Calculated properties

orthorhombic TiMnCa₂O₅ (space group Ima2, no. 46)
functional: harmonic phonons (r²SCAN+U, with PBEsol+U's Born charges)
high-to-low edge ratio of the lowest vibrational band gap in r2SCAN with a Hubbard U correction (1 if no gap exists): 1
zero-point energy (r2SCAN+U): 60.4 meV per atom
vibrational entropy at 298 K (r2SCAN+U): 184.5 J/(mol K)
r2SCAN+U harmonic constant-volume heat capacity at 298 K: 179.1 J/(mol K)

monoclinic lithium metatitanate (Li2TiO3) (space group C2/c, no. 15)
functional: r²SCAN+U, harmonic
high-to-low edge ratio of the lowest vibrational band gap in r2SCAN with a Hubbard U correction (1 if no gap exists): 1.05
zero-point energy (r2SCAN+U): 73.4 meV per atom
vibrational entropy at 298 K (r2SCAN+U): 91.2 J/(mol K)
volumetric specific heat at 298 K from r2SCAN+U harmonic phonons: 3.53 MJ/(m³·K)
observed: Li2TiO3 (A): standard entropy = 91.76 J/(mol K) (298 K)

Fe3Si4O12 (space group P-1)
functional: harmonic phonons (r²SCAN+U+rVV10, with PBEsol+U's Born charges)
high-to-low edge ratio of the lowest vibrational band gap in r2SCAN with a Hubbard U correction (1 if no gap exists): 1.01
zero-point energy (r2SCAN+U): 90.7 meV per atom
vibrational entropy at 298 K (r2SCAN+U): 279 J/(mol K)
r2SCAN+U harmonic constant-volume heat capacity at 298 K: 310 J/(mol K)

La3YCr4O16 (space group P1)
functional: harmonic phonons (r²SCAN+U, with PBEsol+U's Born charges)
high-to-low edge ratio of the lowest vibrational band gap in r2SCAN with a Hubbard U correction (1 if no gap exists): 1.46
zero-point energy (r2SCAN+U): 67.5 meV per atom
vibrational entropy at 298 K (r2SCAN+U): 516 J/(mol K)
r2SCAN+U harmonic constant-volume heat capacity at 298 K: 454 J/(mol K)

monoclinic TiMnO₄ (space group P2₁/c, no. 14)
functional: harmonic phonons (r²SCAN+U, with PBEsol+U's Born charges)
high-to-low edge ratio of the lowest vibrational band gap in r2SCAN with a Hubbard U correction (1 if no gap exists): 1.03
zero-point energy (r2SCAN+U): 76.4 meV per atom
vibrational entropy at 298 K (r2SCAN+U): 88.8 J/(mol K)
r2SCAN+U harmonic constant-volume heat capacity at 298 K: 107.4 J/(mol K)

cubic calcium copper titanate (CaCu3Ti4O12) (space group Im3̄, no. 204), element: Cu
functional: harmonic phonons (r²SCAN+U, with PBEsol+U's Born charges)
high-to-low edge ratio of the lowest vibrational band gap in r2SCAN with a Hubbard U correction (1 if no gap exists): 1.17
zero-point energy (r2SCAN+U): 66.9 meV per atom
vibrational entropy at 298 K (r2SCAN+U): 354 J/(mol K)
r2SCAN+U harmonic constant-volume heat capacity at 298 K: 382 J/(mol K)
r2SCAN+U copper phonon band center: 207 1/cm
⟨F⟩_Cu (r2SCAN+U): 203 N/m
observed: standard entropy = 368.4 J/(mol K) (polycrystal, 298.15 K, low-temperature adiabatic and relaxation calorimetry)

orthorhombic Mn₃BaO₄ (space group Pmmm, no. 47), element: O
functional: harmonic phonons (r²SCAN+U, with PBEsol+U's Born charges)
high-to-low edge ratio of the lowest vibrational band gap in r2SCAN with a Hubbard U correction (1 if no gap exists): 1
zero-point energy (r2SCAN+U): 45.7 meV per atom
vibrational entropy at 298 K (r2SCAN+U): 205.6 J/(mol K)
r2SCAN+U harmonic constant-volume heat capacity at 298 K: 174.4 J/(mol K)
normalized first moment of the O-projected phonon density of states (r2SCAN+U): 326 1/cm
⟨F⟩_O (r2SCAN+U): 111 N/m

tetragonal Mn₄NiO₅ (space group I4/m, no. 87), element: O
functional: harmonic phonons (r²SCAN+U, with PBEsol+U's Born charges)
high-to-low edge ratio of the lowest vibrational band gap in r2SCAN with a Hubbard U correction (1 if no gap exists): 1
zero-point energy (r2SCAN+U): 51.6 meV per atom
vibrational entropy at 298 K (r2SCAN+U): 222 J/(mol K)
r2SCAN+U harmonic constant-volume heat capacity at 298 K: 212 J/(mol K)
normalized first moment of the O-projected phonon density of states (r2SCAN+U): 361 1/cm
⟨F⟩_O (r2SCAN+U): 131 N/m